DFT results

When tetragonal Sn2ZnCdCu4S8 (110) in P-42m (outermost layer a half layer of Cu4S4, subsurface CdZnSn2S4) is calculated with r²SCAN, the workfunction is 5.48 eV. We ran r²SCAN on rhombohedral Mo3VZr2 (10-11) in R-3m (outermost layer a half layer of Mo, subsurface Zr) and found that its workfunction is 3.14 eV. When the (100) surface of Lu2Ta2O7 in Fd-3m (ending in 2 O (out of 5 O) over O) is calculated with r²SCAN, the workfunction is 4.56 eV. We ran r²SCAN on tetragonal Zr2ScSb (111) in P4_2/mmc and found that its workfunction is 3.37 eV. When tetragonal ZnRh5Sc2B2 (110) in P4/mbm (outermost layer 2 Zn, subsurface ScRh2) is calculated with r²SCAN, the workfunction is 3.95 eV. We ran r²SCAN on orthorhombic IrFeO4 (100) in Cmmm and found that its workfunction is 6.64 eV. We ran r²SCAN on hexagonal Mo15S19 (10-10) in P6_3/m (outermost layer S (out of MoS), subsurface 2 S, 2 Mo (out of 3 Mo), Mo (out of 3 Mo), 2 S, Mo (out of MoS) and 2 S) and found that its workfunction is 5.52 eV. When tetragonal NbTa4Ge3 (001) in I4/mcm (11.4 Å film) is calculated with HSE, the workfunction is 4.19 eV. We ran r²SCAN on tetragonal Au5Y4La (110) in P4/mmm (5.0 Å film) and found that its workfunction is 3.16 eV. When the (10-11) surface of C40 TiSi2 in P6222 is calculated with r²SCAN, the workfunction is 4.64 eV. When TiSi2 (Fddd) is measured, the work function is 4.53 eV (photoemission in ultrahigh vacuum). We ran OFR2 on a freestanding sheet of Nb2Se3 (remark: doubtful) and found that its workfunction is 5.17 eV. When the (001) surface of Y2NiRu in P4/mmm (ending in Ni over Y) is calculated with r²SCAN, the workfunction is 4.14 eV. We ran r²SCAN+rVV10 on rhombohedral Ra2Sb2Te3 (01-15) in R-3m and found that its workfunction is 3.89 eV. When hexagonal Ga2V3N2 (0001) in P-6m2 is calculated with r²SCAN, the workfunction is 4.49 eV. When orthorhombic Ga2PtCa (021) in Cmcm (outermost layer Ca, subsurface Ga) is calculated with r²SCAN, the workfunction is 3.30 eV. When C40 vanadium disilicide (0001) (outermost layer VSi2, subsurface VSi2) is calculated with r²SCAN, the workfunction is 4.04 eV. Experimentally, VSi2 (P6222) has a work function of 3.2 eV (298 K). When orthorhombic RuMoNb3 (001) in Cmcm (9.0 Å film) is calculated with HSE, the workfunction is 4.46 eV. We ran r²SCAN on hexagonal Al3NiSc3Ge2 (11-20) in P-62m (outermost layer 2 Al, subsurface NiGe2) and found that its workfunction is 4.18 eV. When tetragonal Ir3Fe (101) in I4/mmm (outermost layer Fe, subsurface Ir) is calculated with r²SCAN, the workfunction is 4.20 eV. We ran r²SCAN on the (10-11) surface of Hf5CN4 in R-3m (ending in Hf over N, Hf, N, Hf and C) and found that its workfunction is 3.68 eV. When the (210) surface of Y2Au in Pnma is calculated with r²SCAN, the workfunction is 3.43 eV. We ran r²SCAN+rVV10 on orthorhombic Au3Zr (001) in Pmmn and found that its workfunction is 4.65 eV. We ran r²SCAN on hexagonal Al3Ni2Tm (0001) in P6/mmm (outermost layer Tm2Al6, subsurface TmNi6Al3) and found that its workfunction is 4.35 eV. When orthorhombic CdPtRb2 (110) in Cmcm is calculated with r²SCAN, the workfunction is 1.65 eV.